DFT results

Formula & Space group & Theory & Result & measured \\
\hline
Ca4Au5Si2 & P2/m & DFT (r2SCAN) & shear modulus 21.7 GPa; Young's modulus 58.4 GPa; Poisson ratio 0.34; density 8.13 g/cm³; hydrostatic bulk modulus 57.2 GPa; universal anisotropy index 3.7 & - \\
AgGaSiS$_4$ & I$\bar{4}$, #82 & DFT (r2SCAN) & shear modulus 19.9 GPa; Young's modulus 51.9 GPa; Poisson ratio 0.30; density 3.58 g/cm³; hydrostatic bulk modulus 43.5 GPa; universal anisotropy index 0.97 & - \\
ReP3 & Pnma & DFT (r2SCAN) & shear modulus 139 GPa; Young's modulus 333 GPa & - \\
MgPtGa$_4$ & Cmcm, #63 & r2SCAN+rVV10 & shear modulus 29 GPa; Young's modulus 80 GPa & - \\
ZnZrNb2O8 & P2 & DFT (r2SCAN) & shear modulus 55 GPa; Young's modulus 149 GPa & - \\
B2 osmium monosilicide & - & DFT (r2SCAN) & shear modulus 147 GPa; Young's modulus 383 GPa; Poisson ratio 0.30; density 14.3 g/cm³; hydrostatic bulk modulus 319 GPa; universal anisotropy index 0.77 & density = 13.98 g/cm³ (CsCl type) \\
V$_8$C$_3$N$_2$ & C2/m, #12 & DFT (r2SCAN) & shear modulus 126 GPa; Young's modulus 322 GPa; Poisson ratio 0.28; density 5.90 g/cm³; hydrostatic bulk modulus 239 GPa; universal anisotropy index 0.37 & - \\
GaSe & C2/m & r2SCAN+rVV10 & shear modulus 17.4 GPa; Young's modulus 43.5 GPa; Poisson ratio 0.25; density 5.00 g/cm³; hydrostatic bulk modulus 22.3 GPa; universal anisotropy index 3.5 & GaSe (P-6m2): bulk modulus = 34 GPa (give or take 2, by compression); GaSe (hexagonal, P63/mmc): density = 5.03 g/cm³ \\
SrTiRuP$_2$ & I$\bar{4}$m2, #119 & DFT (r2SCAN) & shear modulus 29.5 GPa; Young's modulus 79.7 GPa; Poisson ratio 0.35; density 5.17 g/cm³; hydrostatic bulk modulus 86.0 GPa; universal anisotropy index 0.53 & - \\
ordered Hf$_{0.5}$Ti$_{0.5}$CuSi$_2$ & P4mm, #99 & DFT (r2SCAN) & shear modulus 94.7 GPa; Young's modulus 232 GPa; Poisson ratio 0.23; density 6.75 g/cm³; hydrostatic bulk modulus 140 GPa; universal anisotropy index 0.48 & - \\
Ti$_6$SnBi & Pm$\bar{3}$, #200 & DFT-PBEsol & shear modulus 24 GPa; Young's modulus 67 GPa & - \\
Cu$_5$GaAl$_2$ & I4/mmm, #139 & DFT (r2SCAN) & shear modulus 45.4 GPa; Young's modulus 123 GPa; Poisson ratio 0.36; density 7.33 g/cm³; hydrostatic bulk modulus 142 GPa; universal anisotropy index 12 & - \\
NbMnIrAl & F$\bar{4}$3m, #216 & DFT (r2SCAN) & shear modulus 129 GPa; Young's modulus 329 GPa; Poisson ratio 0.27; density 10.8 g/cm³; hydrostatic bulk modulus 242 GPa; universal anisotropy index 0.01 & - \\
IrGa$_4$Al & I4/mcm, #140 & DFT (r2SCAN) & shear modulus 38.6 GPa; Young's modulus 104 GPa; Poisson ratio 0.34; density 8.30 g/cm³; hydrostatic bulk modulus 107 GPa; universal anisotropy index 2.6 & - \\
Sr$_4$IrGa$_3$ & Pmm2, #25 & DFT (r2SCAN) & shear modulus 20.6 GPa; Young's modulus 52.1 GPa; Poisson ratio 0.26; density 5.26 g/cm³; hydrostatic bulk modulus 36.3 GPa; universal anisotropy index 0.60 & - \\
Nb$_5$Rh$_6$Ga & Immm, #71 & DFT (r2SCAN) & shear modulus 89.5 GPa; Young's modulus 238 GPa; Poisson ratio 0.33; density 10.4 g/cm³; hydrostatic bulk modulus 232 GPa; universal anisotropy index 0.49 & - \\
Cu2ZnGeTe2S2 & Fmm2 & DFT (r2SCAN) & shear modulus 29.5 GPa; Young's modulus 76.8 GPa; Poisson ratio 0.30; density 5.36 g/cm³; hydrostatic bulk modulus 64.5 GPa; universal anisotropy index 0.76 & - \\
MnPd5Zn4 & P4/mmm & DFT (r2SCAN) & shear modulus 64.7 GPa; Young's modulus 171 GPa; Poisson ratio 0.32; density 9.99 g/cm³; hydrostatic bulk modulus 157 GPa; universal anisotropy index 0.78 & - \\
thallium tetrafluoroborate (TlBF$_4$) & Pnma, #62 & DFT (r2SCAN) & shear modulus 5.8 GPa; Young's modulus 15.9 GPa; Poisson ratio 0.38; density 5.24 g/cm³; hydrostatic bulk modulus 21.8 GPa; universal anisotropy index 2.0 & bulk modulus = 16.8 GPa \\
Mg$_2$InSbTe$_2$ & Pmn2$_1$, #31 & r2SCAN+rVV10 & shear modulus 15 GPa; Young's modulus 41 GPa & - \\
LiSc3I8 & R-3m & r2SCAN+rVV10 & shear modulus 10.3 GPa; Young's modulus 26.0 GPa; Poisson ratio 0.26; density 4.70 g/cm³; hydrostatic bulk modulus 17.0 GPa; universal anisotropy index 1.6 & - \\
ZrAu$_4$Al$_3$ & R$\bar{3}$m, #166 & DFT (r2SCAN) & shear modulus 24.8 GPa; Young's modulus 70.1 GPa; Poisson ratio 0.42; density 11.6 g/cm³; hydrostatic bulk modulus 133 GPa; universal anisotropy index 8.1 & - \\
barium titanate (BaTiO$_3$) & P6$_3$/mmc, #194 & DFT (r2SCAN) & shear modulus 71.9 GPa; Young's modulus 183 GPa; Poisson ratio 0.27; density 5.70 g/cm³; hydrostatic bulk modulus 133 GPa; universal anisotropy index 0.40 & BaTiO3 (P4mm): shear modulus = 37 GPa (298 K), Young's modulus = 110 GPa, Poisson's ratio = 0.31 (ceramic, density 5.5 g/cm3); BaTiO3 (phase not stated): density = 6.02 g/cm³ (with 0.45 wt% Fe2O3); BaTiO3 (tetragonal, P4mm): bulk modulus = 162.8 GPa (single crystal, 298 K, Reuss value from single-crystal elastic constants) \\
TiCoNiGe & I-4m2 & DFT (r2SCAN) & shear modulus 75.7 GPa; Young's modulus 200 GPa; Poisson ratio 0.32; density 8.00 g/cm³; hydrostatic bulk modulus 186 GPa; universal anisotropy index 0.83 & - \\